{"formula": "IrCs2Te3O12", "sg": "C2/m, no. 12", "case": "at T = 600 K", "xc": "r2SCAN", "lattice thermal conductivity [W/(m·K)]": 1.8, "lattice thermal conductivity κ_pure of isotopically pure material [W/(m·K)]": 1.8, "phonon thermal conductivity for a grain size of 100 nm [W/(m·K)]": 1.5, "thermal diffusivity due to phonons [mm²/s]": 0.70, "isochoric volumetric heat capacity [MJ/(m³ K)]": 2.61, "Cv-weighted anharmonic phonon linewidth as % of frequency": 5.3}
{"formula": "BaCaMgBi2", "sg": "Cmc21", "case": "at 600 K", "xc": "r²SCAN+rVV10", "lattice thermal conductivity [W/(m·K)]": 0.93, "lattice thermal conductivity κ_pure of isotopically pure material [W/(m·K)]": 0.94, "phonon thermal conductivity for a grain size of 100 nm [W/(m·K)]": 0.76, "thermal diffusivity due to phonons [mm²/s]": 0.78, "isochoric volumetric heat capacity [MJ/(m³ K)]": 1.19, "Cv-weighted anharmonic phonon linewidth as % of frequency": 3.6}
{"formula": "Cr3Ge", "sg": "Pm-3n", "case": "at 300 K", "xc": "r2SCAN", "remark": "metallic, and in good metals electrons carry most of the heat; the lattice part leaves out scattering by electrons, so may be too high", "lattice thermal conductivity [W/(m·K)]": 19, "lattice thermal conductivity κ_pure of isotopically pure material [W/(m·K)]": 21, "phonon thermal conductivity for a grain size of 100 nm [W/(m·K)]": 14, "thermal diffusivity due to phonons [mm²/s]": 6.3, "isochoric volumetric heat capacity [MJ/(m³ K)]": 2.96, "Cv-weighted anharmonic phonon linewidth as % of frequency": 0.33}
{"formula": "MoInZnF6", "sg": "P312, no. 149", "case": "at T = 300 K", "xc": "r²SCAN+U", "lattice thermal conductivity κL in the a direction [W/(m·K)]": 1.2, "LTC along the b-axis [W/(m·K)]": 1.2, "κL along c [W/(m·K)]": 0.48}
{"formula": "Ba4In2Te2S5", "sg": "P4/mbm", "case": "at 300 K", "xc": "r²SCAN+rVV10", "lattice thermal conductivity [W/(m·K)]": 1.4, "lattice thermal conductivity κ_pure of isotopically pure material [W/(m·K)]": 1.4, "phonon thermal conductivity for a grain size of 100 nm [W/(m·K)]": 1.0, "thermal diffusivity due to phonons [mm²/s]": 1.1, "isochoric volumetric heat capacity [MJ/(m³ K)]": 1.33, "Cv-weighted anharmonic phonon linewidth as % of frequency": 2.2}
{"formula": "DyCl3", "sg": "Cmcm, no. 63", "case": "at T = 600 K", "xc": "r²SCAN+rVV10", "lattice thermal conductivity [W/(m·K)]": 1.6, "lattice thermal conductivity κ_pure of isotopically pure material [W/(m·K)]": 1.6, "phonon thermal conductivity for a grain size of 100 nm [W/(m·K)]": 1.3, "thermal diffusivity due to phonons [mm²/s]": 0.90, "isochoric volumetric heat capacity [MJ/(m³ K)]": 1.74, "Cv-weighted anharmonic phonon linewidth as % of frequency": 6.2}
{"formula": "SnSr2SbAs", "sg": "P21/m, no. 11", "case": "at T = 300 K", "xc": "r²SCAN+rVV10", "lattice thermal conductivity κL in the a direction [W/(m·K)]": 1.3, "LTC along the b-axis [W/(m·K)]": 2.6, "κL along c [W/(m·K)]": 1.6}
{"formula": "AlPS4", "sg": "I222, no. 23", "case": "at T = 300 K", "xc": "r²SCAN+rVV10", "lattice thermal conductivity κL in the a direction [W/(m·K)]": 19, "LTC along the b-axis [W/(m·K)]": 0.70, "κL along c [W/(m·K)]": 0.97}
{"formula": "VS", "sg": "Cmcm", "case": "at 600 K", "xc": "r2SCAN", "lattice thermal conductivity [W/(m·K)]": 8.8, "lattice thermal conductivity κ_pure of isotopically pure material [W/(m·K)]": 8.8, "phonon thermal conductivity for a grain size of 100 nm [W/(m·K)]": 6.2, "thermal diffusivity due to phonons [mm²/s]": 3.4, "isochoric volumetric heat capacity [MJ/(m³ K)]": 2.56, "Cv-weighted anharmonic phonon linewidth as % of frequency": 1.9}
{"formula": "HgMg3Se4", "sg": "Pmn21, no. 31", "case": "at T = 300 K", "xc": "r²SCAN+rVV10", "lattice thermal conductivity κL in the a direction [W/(m·K)]": 2.2, "LTC along the b-axis [W/(m·K)]": 1.8, "κL along c [W/(m·K)]": 2.5}
{"formula": "Zr2Ni2GaBi", "sg": "I-42d", "case": "at 300 K", "xc": "r2SCAN", "lattice thermal conductivity [W/(m·K)]": 8.3, "lattice thermal conductivity κ_pure of isotopically pure material [W/(m·K)]": 8.4, "phonon thermal conductivity for a grain size of 100 nm [W/(m·K)]": 5.0, "thermal diffusivity due to phonons [mm²/s]": 3.9, "isochoric volumetric heat capacity [MJ/(m³ K)]": 2.10, "Cv-weighted anharmonic phonon linewidth as % of frequency": 0.59}
{"formula": "CoSb2O6", "sg": "P-31m, no. 162", "case": "at T = 600 K", "xc": "r²SCAN+U", "lattice thermal conductivity κL in the a direction [W/(m·K)]": 6.1, "LTC along the b-axis [W/(m·K)]": 6.1, "κL along c [W/(m·K)]": 4.5}
{"formula": "Hf2MnBa3O9", "sg": "P-3m1, no. 164", "case": "at T = 600 K", "xc": "r²SCAN+U", "lattice thermal conductivity κL in the a direction [W/(m·K)]": 4.0, "LTC along the b-axis [W/(m·K)]": 4.0, "κL along c [W/(m·K)]": 4.0}
{"formula": "Ti2Al2BaO8", "sg": "P-3, no. 147", "case": "at T = 300 K", "xc": "r2SCAN", "lattice thermal conductivity [W/(m·K)]": 3.7, "lattice thermal conductivity κ_pure of isotopically pure material [W/(m·K)]": 3.7, "phonon thermal conductivity for a grain size of 100 nm [W/(m·K)]": 3.0, "thermal diffusivity due to phonons [mm²/s]": 2.1, "isochoric volumetric heat capacity [MJ/(m³ K)]": 1.80, "Cv-weighted anharmonic phonon linewidth as % of frequency": 2.1}
{"formula": "AlGa2Te3", "sg": "C2/m, no. 12", "case": "at T = 300 K", "xc": "r²SCAN+rVV10", "lattice thermal conductivity [W/(m·K)]": 5.3, "lattice thermal conductivity κ_pure of isotopically pure material [W/(m·K)]": 5.5, "phonon thermal conductivity for a grain size of 100 nm [W/(m·K)]": 3.0, "thermal diffusivity due to phonons [mm²/s]": 4.2, "isochoric volumetric heat capacity [MJ/(m³ K)]": 1.27, "Cv-weighted anharmonic phonon linewidth as % of frequency": 0.87}
{"formula": "SnFeLaSrO6", "sg": "Pc, no. 7", "case": "at T = 600 K", "xc": "r²SCAN+U", "lattice thermal conductivity [W/(m·K)]": 2.3, "lattice thermal conductivity κ_pure of isotopically pure material [W/(m·K)]": 2.3, "phonon thermal conductivity for a grain size of 100 nm [W/(m·K)]": 1.9, "thermal diffusivity due to phonons [mm²/s]": 0.75, "isochoric volumetric heat capacity [MJ/(m³ K)]": 3.06, "Cv-weighted anharmonic phonon linewidth as % of frequency": 6.4}
{"formula": "V2Mn2BaO8", "sg": "I41/acd, no. 142", "case": "at T = 600 K", "xc": "r²SCAN+U", "lattice thermal conductivity κL in the a direction [W/(m·K)]": 1.1, "LTC along the b-axis [W/(m·K)]": 1.1, "κL along c [W/(m·K)]": 1.6}
{"formula": "Ba2SiS4", "sg": "Pnma, no. 62", "case": "at T = 300 K", "xc": "r²SCAN+rVV10", "lattice thermal conductivity [W/(m·K)]": 0.53, "lattice thermal conductivity κ_pure of isotopically pure material [W/(m·K)]": 0.54, "phonon thermal conductivity for a grain size of 100 nm [W/(m·K)]": 0.48, "thermal diffusivity due to phonons [mm²/s]": 0.37, "isochoric volumetric heat capacity [MJ/(m³ K)]": 1.43, "Cv-weighted anharmonic phonon linewidth as % of frequency": 6.4}
{"formula": "Al2GeO4", "sg": "Ama2", "case": "at 600 K", "xc": "r2SCAN", "lattice thermal conductivity κL in the a direction [W/(m·K)]": 4.8, "LTC along the b-axis [W/(m·K)]": 4.4, "κL along c [W/(m·K)]": 6.6}
{"formula": "calcite-type InBO3", "case": "at T = 300 K", "xc": "r2SCAN", "lattice thermal conductivity [W/(m·K)]": 17, "lattice thermal conductivity κ_pure of isotopically pure material [W/(m·K)]": 17, "phonon thermal conductivity for a grain size of 100 nm [W/(m·K)]": 9.7, "thermal diffusivity due to phonons [mm²/s]": 6.7, "isochoric volumetric heat capacity [MJ/(m³ K)]": 2.51, "Cv-weighted anharmonic phonon linewidth as % of frequency": 1.1}
{"formula": "GaCuTeSe", "sg": "I212121, no. 24", "case": "at T = 600 K", "xc": "r²SCAN+rVV10", "lattice thermal conductivity κL in the a direction [W/(m·K)]": 3.4, "LTC along the b-axis [W/(m·K)]": 3.4, "κL along c [W/(m·K)]": 3.6}
{"formula": "AlLi3N2", "sg": "Ia-3, no. 206", "case": "at T = 600 K", "xc": "r2SCAN", "lattice thermal conductivity [W/(m·K)]": 6.2, "lattice thermal conductivity κ_pure of isotopically pure material [W/(m·K)]": 6.3, "phonon thermal conductivity for a grain size of 100 nm [W/(m·K)]": 5.4, "thermal diffusivity due to phonons [mm²/s]": 1.5, "isochoric volumetric heat capacity [MJ/(m³ K)]": 4.23, "Cv-weighted anharmonic phonon linewidth as % of frequency": 3.1}
{"formula": "SrMg2Ga2N4", "sg": "Cm", "case": "at 600 K", "xc": "r2SCAN", "lattice thermal conductivity [W/(m·K)]": 4.3, "lattice thermal conductivity κ_pure of isotopically pure material [W/(m·K)]": 4.3, "phonon thermal conductivity for a grain size of 100 nm [W/(m·K)]": 3.3, "thermal diffusivity due to phonons [mm²/s]": 1.4, "isochoric volumetric heat capacity [MJ/(m³ K)]": 2.99, "Cv-weighted anharmonic phonon linewidth as % of frequency": 2.8}
{"formula": "SmPS4", "sg": "I41/acd", "case": "at 600 K", "xc": "r2SCAN", "lattice thermal conductivity κL in the a direction [W/(m·K)]": 1.0, "LTC along the b-axis [W/(m·K)]": 1.0, "κL along c [W/(m·K)]": 1.1}
{"formula": "VCr2O5", "sg": "I41/amd, no. 141", "case": "at T = 600 K", "xc": "r²SCAN+U", "lattice thermal conductivity [W/(m·K)]": 7.2, "lattice thermal conductivity κ_pure of isotopically pure material [W/(m·K)]": 7.2, "phonon thermal conductivity for a grain size of 100 nm [W/(m·K)]": 5.8, "thermal diffusivity due to phonons [mm²/s]": 2.3, "isochoric volumetric heat capacity [MJ/(m³ K)]": 3.18, "Cv-weighted anharmonic phonon linewidth as % of frequency": 3.4}
{"formula": "ScErS3", "sg": "Pnma, no. 62", "case": "at T = 600 K", "xc": "r2SCAN", "lattice thermal conductivity κL in the a direction [W/(m·K)]": 1.2, "LTC along the b-axis [W/(m·K)]": 1.1, "κL along c [W/(m·K)]": 0.98}
{"formula": "SmPO4", "sg": "P6422", "case": "at 300 K", "experimental value": "SmPO4 (P21/c): thermal conductivity = 3.9 W/(m K) (polycrystal, 323 K)", "xc": "r2SCAN", "lattice thermal conductivity κL in the a direction [W/(m·K)]": 3.5, "LTC along the b-axis [W/(m·K)]": 3.5, "κL along c [W/(m·K)]": 6.1}
{"formula": "SnEuTeO6", "sg": "P312, no. 149", "case": "at T = 600 K", "xc": "r2SCAN", "lattice thermal conductivity [W/(m·K)]": 2.8, "lattice thermal conductivity κ_pure of isotopically pure material [W/(m·K)]": 2.8, "phonon thermal conductivity for a grain size of 100 nm [W/(m·K)]": 2.3, "thermal diffusivity due to phonons [mm²/s]": 1.0, "isochoric volumetric heat capacity [MJ/(m³ K)]": 2.68, "Cv-weighted anharmonic phonon linewidth as % of frequency": 4.2}
{"formula": "SnCsSe2S", "sg": "P-1, no. 2", "case": "at T = 300 K", "xc": "r²SCAN+rVV10", "lattice thermal conductivity κL in the a direction [W/(m·K)]": 1.3, "LTC along the b-axis [W/(m·K)]": 0.91, "κL along c [W/(m·K)]": 0.51}
{"formula": "SnGaCuSe4", "sg": "I-4, no. 82", "case": "at T = 300 K", "xc": "r²SCAN+rVV10", "lattice thermal conductivity [W/(m·K)]": 5.3, "lattice thermal conductivity κ_pure of isotopically pure material [W/(m·K)]": 5.4, "phonon thermal conductivity for a grain size of 100 nm [W/(m·K)]": 2.8, "thermal diffusivity due to phonons [mm²/s]": 3.3, "isochoric volumetric heat capacity [MJ/(m³ K)]": 1.60, "Cv-weighted anharmonic phonon linewidth as % of frequency": 1.2}
{"formula": "Ba6Te3Se2S", "sg": "C2/m, no. 12", "case": "at T = 300 K", "xc": "r²SCAN+rVV10", "lattice thermal conductivity [W/(m·K)]": 3.9, "lattice thermal conductivity κ_pure of isotopically pure material [W/(m·K)]": 4.0, "phonon thermal conductivity for a grain size of 100 nm [W/(m·K)]": 2.6, "thermal diffusivity due to phonons [mm²/s]": 3.7, "isochoric volumetric heat capacity [MJ/(m³ K)]": 1.05, "Cv-weighted anharmonic phonon linewidth as % of frequency": 1.5}
{"formula": "forsterite (Mg2SiO4)", "sg": "Pnma, no. 62", "case": "at T = 600 K", "xc": "r2SCAN", "lattice thermal conductivity κL in the a direction [W/(m·K)]": 3.4, "LTC along the b-axis [W/(m·K)]": 6.0, "κL along c [W/(m·K)]": 7.0}